Ta$_2$MoH$_2$ [Imm2]
functional: r²SCAN
maximum zone-center phonon frequency without the nonanalytic correction: 1512 cm^-1
lowest optical phonon frequency: 120 cm^-1
vibrational frequency of H with all other atoms fixed: 1305 cm^-1

beta-lithium aluminium hydride
functional: r²SCAN
maximum zone-center phonon frequency without the nonanalytic correction: 1789 cm^-1
wavenumber of the most intense Raman band in the 120–400 cm⁻¹ region: 173 cm^-1
Raman scattering efficiency of the strongest peak in the 120–400 cm⁻¹ range: 200.1 10⁻⁹ per cm and steradian
Raman efficiency summed over all non-longitudinal modes between 120 and 400 cm⁻¹: 352.6 10⁻⁹ per cm and steradian
area of the most intense Raman band in the 120–400 cm⁻¹ range as a percentage of the full-spectrum area: 8 %
expt.: LiAlH4 (alpha, monoclinic, P21/c): highest zone-centre phonon 1829 cm⁻¹ (powder, 300 K, Raman spectroscopy)